formula & space group & case & functional & remark & result & measured \\
\hline
PdCoO$_{2}$(01$\bar{1}$2) with a FeB(110) overlayer & - & - & r2SCAN+rVV10 & - & work of separation 2.67 J/m²; shortest distance across 1.41 Å; contact potential -0.22 eV & - \\
Sc$_{5}$HfN$_{5}$ & Cm & - & DFT-r2SCAN & - & magnetic moment 0.00 μB per atom & - \\
MgCr3(SO4)6 & R3 & - & DFT-r2SCAN & - & magnetic moment 0.24 μB per atom & - \\
C$_{5}$H$_{8}$NO$_{4}$Tl & P2$_{1}$ & - & r2SCAN+rVV10 & - & gap slope with pressure 26.2 meV/GPa; computed gap slope with log volume -0.52 eV; computed least direct gap slope with log volume -0.22 eV; hydrostatic bulk modulus 20.0 GPa & - \\
Cs$_{4}$CaSn$_{3}$Se$_{9}$ & R3 & - & r2SCAN+rVV10 & - & energy above hull 0.0 meV/atom; cohesive energy 3.51 eV/atom; density 4.73 g/cm³; formation energy with spin-orbit coupling -1.151 eV/atom & - \\
Hf2VAl & P4/mmm & - & DFT-r2SCAN & - & mean Bader charge (Hf) 0.63 e; mean Bader charge (V) -0.30 e; mean Bader charge (Al) -0.96 e & - \\
DyTm5N6 & C2/m & - & DFT-r2SCAN & 4f levels left out & energy above hull 5 meV/atom; density 10.92 g/cm³ & - \\
Ba$_{3}$SiS$_{5}$ & P$\bar{4}$3m & - & TASK & - & electron effective mass 0.62 electron masses & - \\
strontium hexafluorogermanate & R$\bar{3}$ & - & DFT-r2SCAN & - & distance to the next valence band 0.00 eV & - \\
MgAu$_{2}$F$_{8}$ & P2$_{1}$/c & - & r2SCAN shifted to the HSE06 gap & - & refractive index at 589 nm (along b) 1.52; refractive index at 589 nm (at 51° from a) 1.72; refractive index at 589 nm (at 32° from c) 1.78 & - \\
NdPt$_{2}$In$_{7}$ (118) surface & I4/mmm & - & r2SCAN+rVV10 & - & surface energy 1.14 J/m² & - \\
In$_{2}$V$_{2}$O$_{7}$ & Fd$\bar{3}$m & - & r2SCAN+U & - & shear modulus 65.7 GPa; Young's modulus 179 GPa; Poisson ratio 0.36; density 6.18 g/cm³; hydrostatic bulk modulus 216 GPa; universal anisotropy index 1.3 & - \\
CaNi$_{2}$As$_{2}$ & I4/mmm & - & DFT-r2SCAN & - & width of hyperbolic range 0.00 eV; mean interband ε2 from 800 to 2500 nm 18 & - \\
CaLa2Ta2N6 & I4/mmm & - & r2SCAN + SOC & The undoped crystal's own electrons and holes change the coefficient by 10 μV/K or more up to 10¹⁸ per cm³ at 300 K, up to 10¹⁹ at 600 K and up to 10²⁰ at 900 K, and the second set's often at heavier doping and lower temperature too. Those values, of which some even have their sign reversed, hang on the gap, and on giving electrons and holes the same relaxation time. r2SCAN usually makes a gap too narrow. HSE06 gives these bands a gap of 0.78 eV & undoped conductivity over relaxation time (300 K) 0.015 ×10¹⁸ per Ω m s; undoped conductivity over relaxation time (600 K) 0.53 ×10¹⁸ per Ω m s; undoped conductivity over relaxation time (900 K) 2.1 ×10¹⁸ per Ω m s & - \\
TaTe$_{4}$(100) with a PrMg(110) overlayer & - & - & r2SCAN+rVV10 & - & work of separation 1.96 J/m²; shortest distance across 2.70 Å; contact potential -1.47 eV & - \\
Mg$_{4}$O$_{3}$F$_{2}$ & C2/m & - & DFT-PBEsol & - & hole mass (harmonic mean over directions) 2.549 m_e; shear modulus (Hill average) 74.74 GPa; Young's modulus (Hill average) 184.0 GPa; Poisson's ratio (Hill average) 0.231; longitudinal speed of sound in a polycrystal 8.111 km/s & - \\
Cs$_{2}$SnBr$_{4}$I$_{2}$ (100) surface & I4/mmm & 15.9 Å slab & GAM & - & surface ionization energy 6.13 eV & - \\
La$_{6}$Ni$_{2}$Ge & Immm & - & DFT-r2SCAN & - & mean Bader charge (La) 0.80 e; mean Bader charge (Ni) -1.44 e; mean Bader charge (Ge) -1.91 e & - \\
CaAg$_{2}$Bi$_{2}$ (041) surface & Cmcm & - & DFT-r2SCAN & - & work function 4.04 eV & - \\
Ba$_{2}$PaScAs$_{4}$ & P2/m & - & r2SCAN+rVV10 & - & mean Bader charge (Ba) 1.30 e; mean Bader charge (Pa) 1.91 e; mean Bader charge (Sc) 1.71 e; mean Bader charge (As) -1.55 e & - \\
ordered Na$_{0.5}$Li$_{0.5}$AcOTe & Pccm & - & DFT-HSE06 & - & computed band gap 3.19 eV & - \\
La2Y3Ge4 & P21/c & - & DFT-r2SCAN & - & field gradient Vzz (La) 4.83 ×10²¹ V/m²; field gradient's asymmetry (La) 0.81; quadrupole coupling size (La) 24.1 MHz; highest NQR line (La) 4.79 MHz & - \\
KEuGeS$_{4}$ & P2$_{1}$ & - & rVV10 & - & computed band gap 0.00 eV & band gap = 1.71 eV \\
monoclinic ULi$_{2}$KBr$_{6}$ & C2/c & - & r2SCAN+U & - & energy above hull 55 meV/atom; density 3.51 g/cm³ & - \\